Computed values

formula & symmetry & measured & functional & mean electron effective mass [electron masses] \\
\hline
Mn2CrF6 & P42/mnm & - & r²SCAN+U & 1.70 \\
RbAgI$_4$ & C2/m & - & r²SCAN+rVV10 & 0.54 \\
chalcopyrite InGaP2 & I-42d & InGaP2 (alloy, F-43m): electron mass 0.092 m_e (film, optically detected cyclotron resonance) & r2SCAN & 0.11 \\
H-lanthanum borate & - & - & r2SCAN & 3.00 \\